Computed values

Q: What does PBEsol, at 300 K with vibrations give for TiNb$_2$GeC$_2$ [P6$_3$/mmc, hexagonal]?
A: The volume at 300 K with vibrations by PBEsol is 12.71 Å³ per atom.

As measured, GaN (P63mc) has a thermal conductivity of 210 W/(m K) (300 K), a thermal conductivity of 2 W/(cm K) (single crystal, 1e+18 carriers per cm³, in the basal plane, 298 K, n-type, laser flash) and a thermal conductivity of 2 W/(cm K) (single crystal, 1e+18 carriers per cm³, along c, 298 K, n-type, laser flash).
Q: What does PET-MAD-S 1.6 (machine-learned potential) give for wurtzite GaN [P63mc]?
A: The mean lattice thermal conductivity at 300 K is 215.2 W/(m K), the lattice thermal conductivity across the c axis at 300 K is 214.7 W/(m K), the lattice thermal conductivity along the c axis at 300 K is 216.1 W/(m K) and the mean lattice thermal conductivity at 300 K with a single isotope of each element is 291.9 W/(m K).

Measurements on BN (hexagonal layered, P63/mmc) find a smallest direct gap of 6.36 eV (film, 300 K, photocurrent excitation spectroscopy).
Task: estimate the HSE06@PBE result for zinc blende BN (under biaxial strain of +1% in the (111) plane, other dimensions fixed).
Answer: theoretical smallest direct gap 10.41 eV

Q: What does PBEsol+DMFT at 600 K with a fixed double counting, paramagnetic give for HfCo$_3$Be$_2$ [P6/mmm, hexagonal]?
A: The paramagnet's gap by DMFT is 0.0 eV, the mass enhancement by DMFT is 1.5, the electronic heat capacity coefficient γ by DMFT, per formula unit is 23.6 mJ/(mol K²), the largest instantaneous local moment along one axis by DMFT is 1.40 μB and the paramagnet's largest lasting local moment along one axis by DMFT is 0.3 μB.

Q: What does r2SCAN+U give for CuMnF$_6$ [P$\bar{1}$, triclinic]?
A: The largest atomic moment is 2.55 μB.

Measurements on unstrained LaS (NaCl type, Fm-3m) find a resistivity of 30 μΩ cm. Measurements on unstrained LaS (cubic, Fm-3m) find a resistivity of 25 μΩ cm.
Task: estimate the r²SCAN result for rock-salt LaS [Fm-3m] (-2.4% biaxial strain in the (001) plane).
Answer: lowest optical phonon at the zone centre (negative if imaginary) 251.3 cm⁻¹, resistivity from phonons at 300 K (in the basal plane) 14.63 μΩ cm, resistivity from phonons at 300 K (along c) 18.20 μΩ cm, electron-phonon coupling constant λ 0.418 and electrons' mean free path at 300 K 7.420 nm

Q: What does r²SCAN give for Ga$_3$Nb$_3$Si$_2$O$_{13}$ [P$\bar{6}$2m, hexagonal]?
A: The volume is 13.1 Å³/atom.

Task: estimate the PBE+D4 result for In3GaAs4 [P3m1] (remark: doubtful: it includes the strain energy of another functional's geometry).
Answer: formation energy -0.17 eV/atom

Q: What does linear response in r2SCAN give for NaCuH$_3$ [I4/mmm, tetragonal]?
A: The electron-phonon coupling λ is 0.48.

Task: estimate the r2SCAN+rVV10 result for ZnBN [R$\bar{3}$m, rhombohedral].
Answer: least plasma energy over polarisations 0.29 eV, share of sunlight that a flat surface absorbs 49 %, plasmonic quality −ε1/ε2 at 633 nm 0.00 and reflectance at 633 nm 16 %

Q: What does PBEsol+DMFT at 600 K with a fixed double counting give for MnCoSi$_2$ [P2$_1$, monoclinic] (double counting: fixed, kelvin: 600)?
A: The magnetic ions' share of the states at the poorer edge of the gap by DMFT, taken as 0 if there is no gap or a wide band sets it is 0.0 %.

Q: What does PBE+D3(BJ) give for LaSe [Fm$\bar{3}$m, cubic] (in the LaTe lattice)?
A: The density of states within about 0.2 eV of the Fermi level is 0.790 states/eV per atom and the mean Fermi velocity is 5.386 10⁵ m/s.

Q: What does r²SCAN give for CdZn$_2$Te$_3$ [P3m1, trigonal]?
A: The static dielectric constant is 10.8.

Task: estimate the r2SCAN, from the optical spectrum result for CaCu$_4$Al [Cmmm, orthorhombic].
Answer: plasma energy of the free electrons 6.87 eV

When ZnS (F-43m) is measured, the hole mass is 0.59 m_e (zincblende, 300 K).
Q: What does LDA give for zinc blende ZnS?
A: The hole mass (harmonic mean over directions) is 0.342 m_e.

Experimentally, SnCl2 (Pnma) has a density of 3.9 g/cm³ (orthorhombic) and a cohesive energy of 870.6 kJ/mol (standard enthalpy of atomisation at 298 K).
Task: estimate the r2SCAN+rVV10 result for cotunnite-type SnCl$_2$ [Pnma, orthorhombic].
Answer: density 4.01 g/cm³, energy above competing phases -232 meV/atom and cohesive energy 3.25 eV/atom

Q: What does r²SCAN give for SnSiP [P-3m1] (wavelength: 633, thickness: 10)?
A: The least plasma energy over polarisations is 0.95 eV, the reflectance at 633 nm is 60 %, the plasmonic quality −ε1/ε2 at 633 nm is 0.36, the lightness L* is 80, the redness a* is 0.00 and the yellowness b* is 2.

Q: What does r2SCAN with the coupling to phonons give for Th$_2$Re$_3$Al [P6$_3$/mmc, hexagonal]?
A: The Sommerfeld coefficient γ in r2SCAN is 16.24 mJ/(mol K²).

Q: What does PBE+U give for Pb$_2$FeNbO$_6$ [Fm$\bar{3}$m, cubic]?
A: The formation energy is -2.08 eV/atom.

Q: What does HSE06+D3 give for Pb$_2$(BF$_4$)ClF$_2$ [Cm, monoclinic]?
A: The theoretical least direct gap is 5.00 eV, the density is 5.79 g/cm³ and the energy above competing phases is 42 meV/atom.

Q: What does r²SCAN give for dolomite-type SrSn(BO$_3$)$_2$?
A: The formation energy is -2.62 eV/atom.

Task: estimate the LDA result for cubic CdTe ((001)-plane biaxial strain: -1%).
Answer: energy relative to the unstrained cell 0.942 meV/atom and mean in-plane stress, positive in tension -0.464 GPa

Task: estimate the r²SCAN result for Y4PdTe4 [P-43m].
Answer: density 6.41 g/cm³, energy above competing phases 178 meV/atom, cohesive energy 4.64 eV/atom and states at Fermi level 0.54 per eV per atom

Q: What does PET-OMAD-S (machine-learned potential) give for LiCuGa$_2$Te$_4$ [I$\bar{4}$, tetragonal]?
A: The bulk modulus is 41 GPa.

Experiment gives NaNO3 (R-3c) at ambient pressure a volume of 12.28 Å³/atom (diffraction).
Q: What does r²SCAN give for nitratine (NaNO$_3$) [R$\bar{3}$c, rhombohedral] (at 2.5 GPa)?
A: The volume is 11.3 Å³/atom.

Task: estimate the r²SCAN result for CsTaB2O6 [Pmn21].
Answer: density 4.90 g/cm³ and cohesive energy 6.60 eV/atom

Q: What does r2SCAN+rVV10, from the optical spectrum give for Nb$_6$MoPd [R$\bar{3}$m, rhombohedral]?
A: The plasma energy of the free electrons is 5.83 eV.

Q: What does HSE06 give for KPN2 [I-42d]?
A: The theoretical band gap is 5.27 eV.

Q: What does HSE06 give for K$_2$PdBrF$_3$ [Pma2, orthorhombic]?
A: The theoretical least direct gap is 3.28 eV.

Q: What does r²SCAN give for Tl$_2$HgF$_6$ [Cmmm, orthorhombic]?
A: The bulk modulus is 62 GPa.

Q: What does PET-OMAD-S (machine-learned potential) give for PbSiGe$_2$ [P$\bar{4}$m2, tetragonal]?
A: The elastic constant C44 is 31.85 GPa, the Poisson's ratio (Hill average) is 0.305, the longitudinal speed of sound in a polycrystal is 3.781 km/s, the transverse speed of sound in a polycrystal is 2.004 km/s and the elastic Debye temperature is 225.3 K.

Q: What does r2SCAN+D4 give for 2H-LiNbSe2 [P63/mmc]?
A: The net magnetic moment is 0.00 μB/atom.